First-principles data

DFT-HSE06 gives Ba8Cu12O27Y4 [No. 12] a size of the largest magnetic moment inside any copper atomic sphere of 0.68 μ_B.

DFT-HSE06 predicts that Na3Li3Cr2F12 [Ia-3d] has a size of the largest magnetic moment inside any chromium atomic sphere of 2.44 μ_B.

DFT-HSE06 predicts that AgF6K2Mg [No. 123] has a size of the largest magnetic moment inside any silver atomic sphere of 0.55 μ_B.

DFT-HSE06 gives Rb5PdPoO2 [P4/mmm] a size of the largest magnetic moment inside any palladium atomic sphere of 0.49 μ_B and a size of the largest magnetic moment inside any oxygen atomic sphere of 0.22 μ_B.

DFT-HSE06 gives MnNd2O6Zn [No. 12] (remark: 4f moments left out) a size of the largest magnetic moment inside any manganese atomic sphere of 2.62 μ_B.

DFT-HSE06 predicts that NaNi2NpO6 [No. 146] has a size of the largest magnetic moment inside any nickel atomic sphere of 1.69 μ_B.

DFT-HSE06 predicts that BaF7Zn2 [No. 65] has a size of the largest magnetic moment inside any fluorine atomic sphere of 0.29 μ_B and a size of the largest magnetic moment inside any zinc atomic sphere of 0.11 μ_B.

DFT-HSE06 predicts that Cs2H4O20P6U3 [No. 12] has a size of the largest magnetic moment inside any uranium atomic sphere of 1.71 μ_B.

DFT-HSE06 predicts that Br4ORbW [No. 12] has a size of the largest magnetic moment inside any tungsten atomic sphere of 0.41 μ_B.

DFT-HSE06 predicts that AlCoRuZr [No. 216] has a size of the largest magnetic moment inside any cobalt atomic sphere of 1.43 μ_B.

DFT-HSE06 gives CuC4N10H10Br2 [P-1] a size of the largest magnetic moment inside any copper atomic sphere of 0.65 μ_B.

DFT-HSE06 predicts that Ba2FeCmO6 [No. 225] has a largest absolute value of the integrated magnetization in a Cm atomic sphere of 5.78 μ_B and a size of the largest magnetic moment inside any iron atomic sphere of 3.66 μ_B.

DFT-HSE06 gives Fe3MgO8Zn2 [No. 166] a size of the largest magnetic moment inside any iron atomic sphere of 3.91 μ_B and a size of the largest magnetic moment inside any oxygen atomic sphere of 0.26 μ_B.

DFT-HSE06 gives O4TiV2 [No. 227] a size of the largest magnetic moment inside any vanadium atomic sphere of 2.15 μ_B.

In experiments on O3VY (low-temperature perovskite phase (below 75 K), Pnma), the ordered moment is 1.72 μB (single crystal, for V, neutron diffraction magnetic refinement). DFT-HSE06 predicts that O3VY [No. 15] has a size of the largest magnetic moment inside any vanadium atomic sphere of 1.49 μ_B.

DFT-HSE06 predicts that Tl2PbCrCl6 [P-1] has a size of the largest magnetic moment inside any chromium atomic sphere of 3.44 μ_B.